| compound | symmetry | case | functional | result | lab value |
|---|---|---|---|---|---|
| Tb-Co-Al compound Tb2Co2Al | No. 71 | - | DFT-PBEsol | unit-cell edge length a 4.032 angstrom; cell parameter along the b axis 5.353 angstrom; lattice parameter c 7.997 angstrom; density ρ 8.904 g/cm^3; average nearest-neighbour interatomic distance 2.591 angstrom; separation of the closest pair of atoms 2.460 angstrom | - |
| niobium carbide (Nb2C) | - | (010)-oriented film, about 8 Å thick | DFT-PBEsol | unit-cell edge length a 4.949 angstrom; cell parameter along the b axis 10.87 angstrom; average nearest-neighbour interatomic distance 2.112 angstrom; thickness d from the bottommost to the topmost atom 6.118 angstrom | - |
| LBO (LiB3O5) | - | - | vdW-DF2 | unit-cell edge length a 8.484 angstrom; cell parameter along the b axis 7.427 angstrom; lattice parameter c 5.287 angstrom | a = 8.439, b = 7.372, c = 5.195 Å (123 K, diffraction, on the paper's own axes) |
| rocksalt TiN | - | - | HSE06+D3 | unit-cell edge length a 4.160 angstrom | a = 4.24 Å (fcc, bulk) |